Calculated properties

When Nb₂TaTi (space group Fm-3m, #225) is calculated with PBEsol, the incompressibility is 169 GPa.
When HgMgSeTe (space group Pmm2, #25) is calculated with PBEsol, the incompressibility is 43 GPa.
We ran CHGNet 0.3.0 (machine-learned potential) on MoRu₃ (space group Pm-3m, #221) and found that its incompressibility is 268 GPa.
When RuIrAlCu (space group P3m1) is calculated with PBEsol, the incompressibility is 225 GPa.
When NaAuO (space group Cmme) is calculated with SevenNet-l3i5 (machine-learned potential), the incompressibility is 41 GPa.
When alpha-VO(SO4) (space group P4/n) is calculated with r2SCAN+rVV10, the incompressibility is 69 GPa.
We ran PBEsol on HfSe₄Sn (space group I-4, #82) and found that its incompressibility is 14 GPa.
We ran PET-OMAD-S (machine-learned potential) on Mo₂Ti (space group I4/mmm, #139) and found that its incompressibility is 191 GPa.
When GeO₄Pb (space group Cmmm, #65) is calculated with r2SCAN, the incompressibility is 188 GPa.
When half-Heusler GePdTi is calculated with PET-OMAD-S (machine-learned potential), the incompressibility is 138 GPa.
When Pt2Mo-type Ni₂V (space group Immm, #71) is calculated with PBEsol, the incompressibility is 237 GPa.
When NaCl-type SrTe is calculated with PBEsol, the incompressibility is 36 GPa. Experiment gives SrTe (Fm-3m) a bulk modulus of 40 GPa (powder, high-pressure X-ray diffraction).
When CdMg₂ (space group Cmcm, #63) is calculated with PET-OMAD-S (machine-learned potential), the incompressibility is 43 GPa.
When Ta3Os2C3 (space group I4/mmm) (no spin) is calculated with r2SCAN, the incompressibility is 341 GPa.
We ran r2SCAN on GaLaZn (space group P6₃/mmc, #194) and found that its incompressibility is 66 GPa.
We ran PET-MAD-S 1.6 (machine-learned potential) on PtAu (space group P4/mmm) (remark: doubtful: it relaxed to a cell whose proportions differ from the given one's by over 8%) and found that its incompressibility is 172 GPa.
When BPSe4 (space group I-4) is calculated with r2SCAN+rVV10, the incompressibility is 36 GPa.
When KN₃ (space group R-3m, #166) is calculated with PBEsol, the incompressibility is 18 GPa. In the lab, KN3 (I4/mcm) shows a bulk modulus of 18.6 GPa.
When rock-salt HfN (space group Fm-3m) is calculated with PBE, the incompressibility is 275 GPa. In the lab, it shows a bulk modulus of 306 GPa (rock salt, from single-crystal elastic constants).
When Ag₂AlLi (space group Fm-3m, #225) is calculated with PBEsol, the incompressibility is 87 GPa.
We ran PBEsol on AlNaSi₃ (space group I4mm, #107) and found that its incompressibility is 66 GPa.
When wurtzite AlSb (space group P6₃mc, #186) is calculated with PBEsol, the incompressibility is 54 GPa. As measured, AlSb (zincblende, F-43m) has a bulk modulus of 58.2 GPa.
We ran PBEsol on Al₂RhTi (space group P-6m2, #187) and found that its incompressibility is 138 GPa.
When CoMoP (space group P-62m, #189) is calculated with r2SCAN, the incompressibility is 268 GPa.
When BaPbSe₂ (space group P4/mmm, #123) is calculated with PBEsol, the incompressibility is 45 GPa.
We ran r2SCAN on BCSc (space group Cmcm, #63) and found that its incompressibility is 155 GPa.
When Ca2BiVO6 (space group Cmc21) is calculated with r2SCAN, the incompressibility is 68 GPa.
We ran vdW-DF-C09 on BInPSb (space group R3m, #160) and found that its incompressibility is 74 GPa.
We ran PBE on SmScSi (space group P4/nmm) and found that its incompressibility is 71 GPa.
When powellite (CaMoO₄) is calculated with r2SCAN, the incompressibility is 85 GPa. Experimentally, it has a bulk modulus of 80.5 GPa (single crystal, 298 K, Reuss value from single-crystal elastic constants).
We ran PBEsol on Heusler ScCu2Ga (space group Fm-3m) and found that its incompressibility is 120 GPa.
We ran PET-OMAD-S (machine-learned potential) on N₄Sc₃Ti (space group Pm-3m, #221) and found that its incompressibility is 234 GPa.